formula  symmetry  system  functional  remark  result  expt.
PrIr3Al2  P6/mmm, No. 191  -  r²SCAN  -  average volume per atom 17.3 Å3/atom  -
Sr2CoScAsO3  P4/nmm, No. 129  single yttrium impurity atom  r²SCAN  it replaces Sc; with a chemical potential of -4.69 eV for the replaced atom  heat of solution with respect to the pure elemental solute -3.62 eV  -
NaCu3HfSe4  P-43m, No. 215  temperature: 300  Boltzmann equation in PET-MAD, on a structure that the potential relaxed and DFT didn't  -  κ_C/(κ_P + κ_C) at 300 K (phonon BTE, ML potential) 12.80 %; relative contribution of four-phonon processes to the scattering of heat-carrying modes at 300 K, from the Boltzmann transport equation with a machine-learned potential 13.6 %; κ-weighted median phonon MFP (MLIP, BTE, 300 K) 13.2 nm; κ_lat (a axis, 300 K, MLIP-BTE) 1.05 W/mK; phononic thermal conductivity κ_ph parallel to the crystallographic b axis at 300 K from the BTE with a machine learning potential (MLP) 1.05 W/mK; lattice thermal conductivity κ_L in the c direction at 300 K from the phonon BTE with a machine learning interatomic potential 1.05 W/mK  -
SiO2  Ibam  -  HSE06  -  computed E_gap 7.65 eV  SiO2 (phase not stated): band gap 9.0 eV (indirect)
Ca3AuIn3Ge2  P-62m  -  r²SCAN  -  bulk resistivity at room temperature 24.0 μΩ-cm  -
amorphous Al-doped Ta2O5 (17 cation % Al)  -  -  r2SCAN+rVV10  a learned potential made the glass  material density 6.96 g/cm³  -
Ba4InTe5  I4, No. 79  -  r2SCAN+rVV10  -  band gap pressure coefficient -26.5 meV/GPa; computed derivative of the band gap with respect to ln V 0.81 eV; computed a_V (lowest direct gap) 0.55 eV; d ln M/d ln V 1.25; incompressibility K 30.6 GPa  -
ordered MoS1.5Se0.5  Pmc21, No. 26  atomically thin sheet, 1 layer  PET-OMat-S+D3(BJ) (machine-learned potential)  -  cleavage energy 0.52 J/m²  -
Na3TeF  Pm-3m, No. 221  temperature: 900, bands: hse06, carriers: holes, doping: 19  strained cells' levels (r2SCAN, without spin-orbit coupling)  -  deformation potential constant for holes 2.7 eV  -
V3Hf2Ta3C8  P2/m  -  r²SCAN  -  min. optical phonon freq. at Γ (imag. as negative) 89.16 cm-1  -
TiVTe4  C2/m, No. 12  -  r2SCAN+rVV10  -  EFG V_zz (Ti) -2.99 ×10²¹ V/m²; asymmetry parameter of the electric field gradient at Ti 0.38; absolute value of eQV_zz/h at the titanium nucleus 17.8 MHz; highest Ti NQR frequency 3.76 MHz; EFG V_zz (V) 3.31 ×10²¹ V/m²; asymmetry parameter of the electric field gradient at V 0.76  -
corundum-type In2O3  R-3c, No. 167  -  GW (G0W0@r2SCAN)  -  computed direct gap E_g^dir 3.04 eV; spectral weight of the quasiparticle peak at the VBM 0.76; spectral weight of the quasiparticle peak at the CBM 0.83; computed band gap including spin-orbit coupling 2.99 eV; computed SOC-corrected minimum direct gap 3.03 eV  optical gap 3.08 eV (rhombohedral (corundum-type), from the matched diffraction card and hexagonal indexing, powder, UV-visible absorption); In2O3 (cubic bixbyite, Ia-3): optical gap 3.75 eV
WO(P2O7)  C2/m, No. 12  -  r2SCAN+rVV10  -  E_form -2.29 eV/atom  -
Sc4Ir2Pd  R-3m  -  r²SCAN  -  bare Drude plasma energy 4.10 eV; energy of the lowest-lying plasmon 11.26 eV; total solar absorptance of an opaque surface 47 %; fraction of daylight transmitted by a 10-nm-thick film 26 %; spectral extent of optical hyperbolicity 0.00 eV; average imaginary part of the interband relative permittivity (800–2500 nm) 23  -
Ba5NiCu4  Cmcm  (010) surface, no spin  r²SCAN  -  specific surface energy 0.20 J/m²  -
Mg3BN3  P63/mmc  (10-10) surface, ending in Mg2N over Mg2B2N4  r²SCAN  -  position of filled surface states above the valence band edge 0.25 eV; direction-averaged surface stress (tensile positive) 0.0 N/m  -
CrTi6O12  P-1, No. 2  -  r2SCAN+U  -  rigidity modulus 86.4 GPa; elastic modulus 228 GPa; Poisson's coefficient ν 0.32; D_calc 4.60 g/cm³; incompressibility K 208 GPa; Ranganathan–Ostoja-Starzewski anisotropy index 0.74  -
ordered Mg0.5Cd0.5S  P3m1, No. 156  n-type conduction  r2SCAN + SOC  -  peak relaxation-time-normalized power factor at 300 K 1.9 ×10¹⁰ W/(m K² s); peak relaxation-time-normalized power factor at 600 K 5.3 ×10¹⁰ W/(m K² s); peak relaxation-time-normalized power factor at 900 K 9.4 ×10¹⁰ W/(m K² s)  -
Na2TlFeF6  R3, No. 146  -  r2SCAN+U  -  average volume per atom 15.1 Å3/atom  -
SrAlGeH  P3m1, No. 156  at 600 K  r²SCAN  -  κ_lat 3.9 W/mK; lattice thermal conductivity without isotope scattering 4.0 W/mK; lattice contribution to the thermal conductivity with 100 nm grains 3.2 W/mK; thermal diffusivity of the lattice 2.1 mm²/s; isochoric volumetric heat capacity 1.90 MJ/(m³ K)  -
ScTi2AlO6  R3, No. 146  -  r²SCAN  -  E_form -3.32 eV/atom  -
CaMg6Ga6  Immm, No. 71  -  r²SCAN  -  colour parameter L* 90; color coordinate a* 2; CIELAB b* 2; metric chroma C*_ab 2  -
CaCoPoO5  C2/c  -  r2SCAN+U  -  size of the spin moment per cobalt atom with spin-orbit interaction included 2.44 μB  -
Y2In3Si2  C2/m, No. 12  -  r²SCAN  -  interband imaginary permittivity ε″ at 0.5 eV 48; interband imaginary permittivity ε″ at 0.75 eV 46; interband imaginary permittivity ε″ at 1 eV 45; interband imaginary permittivity ε″ at 1.25 eV 38; interband imaginary permittivity ε″ at 1.5 eV 35; interband imaginary permittivity ε″ at 2 eV 28  -